compound; symmetry; system; theory; remark; result; experimental value
K2CdBr2Cl2; C2/m, #12; -; PET-OMAD-S (machine-learned potential); -; volume 29.9 Å³ per atom; -
RbLiCd3S4; Cm, #8; -; r2SCANh; -; mass that the first step takes up as O2 11.5 %; -
monoclinic TaS3; P21/m; -; r2SCAN+rVV10; -; "interband ε2 (0.5 eV) 1.0; interband ε2 (0.75 eV) 2.4; interband ε2 (1 eV) 2.9; interband ε2 (1.25 eV) 3.5; interband ε2 (1.5 eV) 2.8; interband ε2 (2 eV) 2.7"; -
infinite-layer SrCuO2; P4/mmm; -; r²SCAN; without LO-TO splitting; highest zone-center phonon 515 cm⁻¹; SrCuO2 (Cmcm): highest zone-centre phonon 580 cm⁻¹ (single crystal, polarized far-infrared reflectivity fit)
La6AgGa; I4/mmm, #139; -; r²SCAN; -; "electrons per atom (filled shells, La 5d) 2.2; band centre from the Fermi level (filled shells, La 5d) -1.07 eV; electrons per atom (filled shells, La 4f) 0.1; band centre from the Fermi level (filled shells, La 4f) -0.76 eV; electrons per atom (filled shells, Ag 4d) 9.7; band centre from the Fermi level (filled shells, Ag 4d) -5.03 eV"; -
NaPuBe2H8; P-3, #147; -; r²SCAN; -; "electrons per atom (filled shells, Pu 6d) 2.0; band centre from the Fermi level (filled shells, Pu 6d) -5.21 eV; electrons per atom (filled shells, Pu 5f) 5.4; band centre from the Fermi level (filled shells, Pu 5f) -1.62 eV; electrons per atom (filled shells, H 1s) 1.1; band centre from the Fermi level (filled shells, H 1s) -4.94 eV"; -
Sr6TiO8; Fm-3m, #225; missing strontium atom; r2SCAN with HSE06 band edges; -; "zero phonon line (electron capture at charge -1) 3.40 eV; relaxation energy (electron capture at charge -1) 1.21 eV; mean phonon energy (electron capture at charge -1) 49 meV; lower bound on the Huang Rhys factor (electron capture at charge -1) 24.8; classical barrier to nonradiative capture (electron capture at charge -1) 0.99 eV; emission peak if radiative (electron capture at charge -1) 2.19 eV"; -
Li2BeSi; F-43m, #216; -; PET-OMAD-S (machine-learned potential); -; formation energy -0.17 eV per atom; -
Te3Se; C2/m, #12; -; r2SCAN+rVV10; -; "reflectance (450 nm) 92 %; reflectance (550 nm) 92 %; reflectance (633 nm) 92 %; reflectance (650 nm) 92 %"; -
Na2Pb2S3; C2/m, #12; uniaxial [001] strain of +1.5%; r²SCAN; without LO-TO splitting; highest zone-center phonon 255 cm⁻¹; -
MgZnMnSiO6; Cmce, #64; -; r2SCAN+U shifted to the HSE06 gap; -; "refractive index at long wavelengths 1.93; electronic permittivity 3.72; refractive index at 589 nm 1.99; birefringence at long wavelengths 0.040; birefringence at 589 nm 0.032; Abbe number 20"; -
KCd2GaSe4; I-4; -; r²SCAN; doubtful; "mean electronic relative permittivity 5.835; long-wavelength refractive index (mean over directions) 2.416"; -